| Crystal | Symmetry | Case | Method | Result | experiment |
|---|---|---|---|---|---|
| Ba$_2$F$_6$Mg | Fm-3m, cubic | - | DFT (r2SCAN) | electronic contribution to the dielectric constant 2.41; lowest Γ-point optical vibrational wavenumber -48 1/cm; maximum zone-center phonon frequency with LO-TO splitting 561 1/cm | - |
| TiMoC | I-4m2 | - | DFT-PBEsol | room-temperature resistivity 42 μΩ·cm | - |
| F$_{12}$Fe$_3$Li$_5$ | P1, triclinic | - | r2SCAN+U | volume per atom 10 A^3/atom | - |
| Ac$_2$CoNiO$_6$ | P4/mmm, tetragonal | - | DFT (r2SCAN) | volume per atom 12 A^3/atom | - |
| B$_6$CaTi$_2$ | P6/mmm, hexagonal | - | DFT-PBE | bulk modulus 196 GPa | - |
| ordered Mg$_{0.5}$Zn$_{0.5}$O | R-3m, rhombohedral | -0.75% biaxial strain in the (11-20) plane | DFT-PBEsol | E$_{strained}$ − E$_{unstrained}$ 1.286 meV per atom; mean in-plane stress σ$_∥$ (positive = tensile) -2.627 GPa | - |
| Lu12Ni2Tl3 | I4/mmm | - | DFT (r2SCAN) | density ρ 10.90 g cm⁻³; formation energy with respect to competing phases 13 meV per atom; cohesive energy of the solid 4.25 eV atom⁻¹; density of states at the Fermi level 0.66 per eV per atom | - |
| B1 LaSb | - | - | PBE+D3(BJ) | formation energy from the elements -1.3 eV atom⁻¹ | formation enthalpy = -70.8 kcal/mol (NaCl type) |
| impurity atom of silicon in the Al$_{22}$Ga$_{14}$N$_{36}$ lattice | - | - | VASP (PBE+U) | trap energy E$_T$ − E$_V$ 2.041 eV; DLTS peak temp. 1940 K; electron radiative capture coefficient 0.150 10⁻¹³ cm³/s | - |
| NaCl-type CaTe | - | - | HSEsol | volume per atom 32 A^3/atom | volume = 31.93 Å³/atom (diffraction) |
| BiNiO3 | R3 | - | r2SCAN+U | formation energy from the elements -1.2 eV atom⁻¹ | - |
| Ba$_2$S$_3$SeZr | Immm, orthorhombic | - | r2SCAN+rVV10 | net magnetization 0.0 μ_B/atom | - |